{"compound": "Sc-Mg-Ru-Ga compound Sc4MgRuGa2", "space_group": "R-3m, no. 166", "method": "DFT (r2SCAN)", "unscreened plasma energy of free electrons [eV]": 3.27, "lowest plasmon [eV]": 13.54, "sunlight absorbed by an opaque piece [%]": 46, "daylight through a 10 nm film [%]": 21, "width of hyperbolic range [eV]": 0.00, "mean interband ε2 from 800 to 2500 nm": 29}
{"compound": "strontium cobalt iron oxide (Sr3CoFe2O9)", "space_group": "C2/m, no. 12", "method": "r2SCAN+U", "nearest neighbours (Co–O) [Å]": 1.80, "nearest neighbours (Fe–O) [Å]": 1.86, "nearest neighbours (Sr–O) [Å]": 2.67}
{"compound": "MnPtSb", "space_group": "F-43m", "method": "DFT (r2SCAN)", "largest atomic moment [μB]": 4.13, "magnetisation [T]": 0.81, "size of the spin polarisation at Fermi level [%]": 43, "lead of parallel spins over the best other order [meV per magnetic atom]": 123, "expt.": "ordered moment = 4.02 μB (for Mn, XMCD sum rules), saturation magnetisation = 0.691 T (bulk value, approximate)"}
{"compound": "tetragonal GeO2(110) deposited on orthorhombic LaYO3(001), fit 2", "method": "r2SCAN+rVV10", "work of separation [J/m²]": 2.62, "shortest distance across [Å]": 1.80}